formula & symmetry & system & method & remark & result & experiment \\
\hline
GaCrNbC & P6₃mc, hexagonal & - & TM & - & DOS near EF (about ±0.4 eV) 0.664 states/eV per atom & - \\
Sr5ZrTi4O15 & Cmmm & - & DFT (r2SCAN) & - & average Bader volume of Sr 15.9 Å^3; average Bader volume of Zr 9.3 Å^3; average Bader volume of Ti 6.7 Å^3; average Bader volume of O 12.9 Å^3 & - \\
FeZnGd₂O₆ & R-3, rhombohedral & - & hybrid DFT (HSE06) & - & calculated spin-resolved band gap (one channel) 3.85 eV & - \\
GaBaF₅ & P2₁2₁2₁, orthorhombic & vacancy on the F sublattice (VF), site 4a at 0.12 0.65 0.17 & DD-RSH-CAM & - & (+1/-1) defect level above the top of the valence band 9.61 eV; (+1/-1) defect level below the bottom of the conduction band 2.84 eV & - \\
C₃H₆N₈ & P-1, triclinic & at 0.5 GPa & r2SCAN+rVV10 & - & calculated band gap 4.29 eV & - \\
AuCu₅ & Cmmm, orthorhombic & - & DFT (r2SCAN) & - & DOS(EF) (with SOC) 0.30 per eV per atom & - \\
Na4ZnO3 & Cc & - & DFT (r2SCAN) & - & magnetic moment 0.00 μB/atom & - \\
alpha-EuB₃O₆ & - & - & PBEsol+U & - & ωLO,max 1547 1/cm & - \\
Ag₂SrSe₂ & P-3m1, trigonal & - & HSE06 + SOC & - & σ/τ (undoped, 900 K) 0.00080 ×10¹⁸ per Ω m s & - \\
Bi₂Ca₄O & I4/mmm, tetragonal & electrons & HSE06 + SOC & - & Seebeck coefficient at 900 K and a carrier concentration of 1e+18 cm⁻³ -489 μV K⁻¹; Seebeck coefficient at 900 K and a carrier concentration of 1e+19 cm⁻³ -316 μV K⁻¹; Seebeck coefficient at 900 K and a carrier concentration of 1e+20 cm⁻³ -161 μV K⁻¹ & - \\
In0.4375Ga0.5625As/In0.5625Ga0.4375As0.75P0.25 on GaAs(110) & - & - & HSE06 + SOC & - & electron barrier from In₀.₄₃₇₅Ga₀.₅₆₂₅As into In₀.₅₆₂₅Ga₀.₄₃₇₅As₀.₇₅P₀.₂₅ 0.057 eV; hole barrier from In₀.₄₃₇₅Ga₀.₅₆₂₅As into In₀.₅₆₂₅Ga₀.₄₃₇₅As₀.₇₅P₀.₂₅ 0.088 eV; calculated Eg(In₀.₄₃₇₅Ga₀.₅₆₂₅As) 0.804 eV; calculated Eg(In₀.₅₆₂₅Ga₀.₄₃₇₅As₀.₇₅P₀.₂₅) 0.948 eV & - \\
Y2Pt6Al & C2/m & - & DFT (r2SCAN) & - & mean atomic volume 18.0 Å³ per atom & - \\
MnCsTe₂ & P-1, triclinic & Mg incorporated on the Mn sublattice (MgMn), 1 in 8 & DFT (r2SCAN) & - & substitution energy E_sub -0.21 eV & - \\
Ta₂Am₅O₁₂ & C2/m, monoclinic & - & DFT (r2SCAN) & - & plasma frequency 0.61 eV; √⟨v_F²⟩ 0.76 ×10⁵ m/s; ρ·λ 105 ×10⁻¹⁶ Ω m²; ωp,min 0.47 eV; maximum plasma frequency 0.69 eV; ρλ product along the best axis 80.0 ×10⁻¹⁶ Ω m² & - \\
perovskite NdRhO3 & Pnma & - & DFT (r2SCAN) & - & wavenumber of the most intense Raman band 320 1/cm; percent of the area under the Raman spectrum due to the strongest band 23; scattering efficiency of the strongest Raman line 1000 ×10⁻⁹ per cm per sr; total Raman scattering efficiency S 4600 ×10⁻⁹ per cm per sr; ⟨ε∞⟩ 9.13 & - \\
zircon-type VCeO₄ & - & - & revPBE+D3 & - & a 7.313 Å; lattice parameter c 6.464 Å & a = 7.399, c = 6.496 Å (300 K, powder XRD) \\
W₄Ta & I4/m, tetragonal & - & DFT (r2SCAN) & - & elastic modulus c16 -12.7 GPa & - \\
MnCa₂N₃ & Cmce, orthorhombic & - & DFT (r2SCAN) & - & electron effective mass me* along the b direction 1.3 m_0; electron effective mass along c 1.4 m_0; electron effective mass along a 3.0 m_0 & - \\
PtNiMnV & Pmmm, orthorhombic & - & DFT (r2SCAN) & - & logarithmic derivative of the magnetic moment with respect to volume 1.11; modulus of hydrostatic compression 178 GPa & - \\
AgV & P2₁/m, monoclinic & - & DFT (PBEsol) & doubtful & DOS near EF (about ±0.2 eV) 0.766 states/eV per atom; Fermi-surface average of vF 3.376 10⁵ m/s & - \\
NiSO₄ & Pmn2₁, orthorhombic & - & r2SCAN+U & - & hole effective mass along the a axis 7.2 m_0; hole effective mass along [001] 10 m_0; b-axis hole effective mass 27 m_0 & - \\
ordered Mg₀.₅Zn₀.₅Br₂(112) surface & I4₁cd, tetragonal & - & DFT (r2SCAN) & - & surface formation energy 0.18 J/m^2 & - \\
YZr2Te3 & P-6m2 & - & r2SCAN+rVV10 & - & E_compound − E_competing phases 54 meV atom⁻¹; N(EF) 0.30 per eV per atom & - \\
antifluorite K2ReCl6 & Fm-3m & +3% uniaxial strain along [001] & DFT (PBEsol) & not the ground state & mean atomic volume 26.3 Å³ per atom & unstrained K2ReCl6 (Fm-3m): volume = 26.64 Å³/atom (diffraction) \\